Calculated properties

Task: estimate the r2SCAN+DMFT at 600 K with a fixed double counting, paramagnetic result for 1T-vanadium disulfide (P-3m1) (double counting: fixed, bands: r2scan, kelvin: 600).
Answer: charge gap of the paramagnetic DMFT solution 0.0 eV, DMFT mass renormalization 1.42, local magnetic moment at long times in dynamical mean-field theory 0.42 Bohr magnetons and instantaneous on-site magnetic moment m_inst (DMFT) 1.8 Bohr magnetons

Task: estimate the r2SCAN+DMFT at 600 K, paramagnetic result for Sr2CoN2 (I4/mmm) (double counting: following, bands: r2scan, kelvin: 600).
Answer: charge gap of the paramagnetic DMFT solution 1.9 eV, maximum persistent local magnetic moment along one axis in the paramagnetic state (DMFT) 2.70 Bohr magnetons and maximum instantaneous local moment along a single axis (DMFT) 2.81 Bohr magnetons

Q: What does PBEsol+DMFT at 600 K with a fixed double counting, paramagnetic give for TcMn2C (Pnma) (double counting: fixed, bands: pbesol, kelvin: 600)?
A: The charge gap of the paramagnetic DMFT solution is 0.0 eV, the DMFT mass renormalization is 2.66, the γ_DMFT per f.u. is 28.4 mJ/(mol K²), the maximum persistent local magnetic moment along one axis in the paramagnetic state (DMFT) is 1.46 Bohr magnetons and the maximum instantaneous local moment along a single axis (DMFT) is 2.49 Bohr magnetons.

Q: What does PBEsol+DMFT at 600 K with a fixed double counting, paramagnetic give for Cu2Sb-type manganese aluminum germanide?
A: The charge gap of the paramagnetic DMFT solution is 0.0 eV, the maximum instantaneous local moment along a single axis (DMFT) is 2.71 Bohr magnetons and the maximum persistent local magnetic moment along one axis in the paramagnetic state (DMFT) is 2.15 Bohr magnetons.
In the lab, MnAlGe (P4/nmm) shows a band gap of 0 eV (metallic, no gap).